Computed values

r2SCAN gives Sc2PtSi3 (space group Fmmm, no. 69) a shear modulus of 65 GPa and a Young's modulus of 166 GPa. r2SCAN gives Sm5Ga2Bi (space group I4/mcm, no. 140) a shear modulus of 28 GPa and a Young's modulus of 70 GPa. r2SCAN gives ZrIr2In7 (space group I4/mmm, no. 139) a shear modulus of 44.4 GPa, a Young's modulus of 117 GPa, a Poisson ratio of 0.31, a density of 9.78 g/cm³, a hydrostatic bulk modulus of 103 GPa and a universal anisotropy index of 0.06. r2SCAN gives Y3Mg2AgAu3 (space group Amm2, no. 38) a shear modulus of 25.5 GPa, a Young's modulus of 69.4 GPa, a Poisson ratio of 0.36, a density of 8.43 g/cm³, a hydrostatic bulk modulus of 82.8 GPa and a universal anisotropy index of 0.75. r2SCAN predicts that NaBa8Al12SbO24 (space group Pm-3m, no. 221) has a shear modulus of 45 GPa and a Young's modulus of 117 GPa. r2SCAN gives Sr6Ru3O14 (space group P3, no. 143) a shear modulus of 24 GPa and a Young's modulus of 62 GPa. r2SCAN gives Cu2GeTe2S (space group Imm2, no. 44) a shear modulus of 26.0 GPa, a Young's modulus of 68.4 GPa, a Poisson ratio of 0.31, a density of 5.67 g/cm³, a hydrostatic bulk modulus of 61.1 GPa and a universal anisotropy index of 0.97. r2SCAN predicts that SrWN3 (space group P1) has a shear modulus of 60 GPa and a Young's modulus of 154 GPa. r²SCAN+U gives FeV2O4 (space group I4_1/a, no. 88) a shear modulus of 57.0 GPa, a Young's modulus of 155 GPa, a Poisson ratio of 0.36, a density of 4.83 g/cm³, a hydrostatic bulk modulus of 183 GPa and a universal anisotropy index of 0.58. Measurements on FeV2O4 (spinel, Fd-3m) find a density of 4.89 g/cm³ (X-ray density). r2SCAN predicts that chromium gallium carbide MAX phase (space group P6_3/mmc, no. 194) (non-spin-polarized) has a shear modulus of 136 GPa and a Young's modulus of 333 GPa. r²SCAN+U predicts that ZnFeIrO6 (space group P-31c, no. 163) has a shear modulus of 57.0 GPa, a Young's modulus of 150 GPa, a Poisson ratio of 0.32, a density of 7.11 g/cm³, a hydrostatic bulk modulus of 131 GPa and a universal anisotropy index of 0.52. r2SCAN predicts that BaO (barium monoxide) (space group P6_3/mmc, no. 194) has a shear modulus of 15 GPa and a Young's modulus of 41 GPa. Measurements on BaO (rock salt, Fm-3m) find a shear modulus of 35.37 GPa (298 K, adiabatic, Hill average of single-crystal constants, ultrasonic pulse). r²SCAN+U predicts that Sr2V3O9 (space group P2_1/c, no. 14) has a shear modulus of 39.8 GPa, a Young's modulus of 104 GPa, a Poisson ratio of 0.31, a density of 4.23 g/cm³, a hydrostatic bulk modulus of 86.8 GPa and a universal anisotropy index of 1.0. r²SCAN+U gives Ca3Cr2O7 (space group I4/mmm, no. 139) a shear modulus of 86.2 GPa, a Young's modulus of 221 GPa, a Poisson ratio of 0.28, a density of 4.13 g/cm³, a hydrostatic bulk modulus of 167 GPa and a universal anisotropy index of 0.07. r²SCAN+U gives VO2 (space group Pbca) a shear modulus of 96.5 GPa, a Young's modulus of 252 GPa, a Poisson ratio of 0.30, a density of 4.47 g/cm³, a hydrostatic bulk modulus of 213 GPa and a universal anisotropy index of 0.25. In the lab, VO2 (P21/c) shows a density of 4.65 g/cm³ (specific gravity). In the lab, VO2 (monoclinic M1, P21/c) shows a bulk modulus of 213 GPa (300 K, high-pressure powder XRD). r2SCAN gives HfNi4Ru (space group F-43m, no. 216) a shear modulus of 104 GPa, a Young's modulus of 269 GPa, a Poisson ratio of 0.29, a density of 11.4 g/cm³, a hydrostatic bulk modulus of 212 GPa and a universal anisotropy index of 0.06.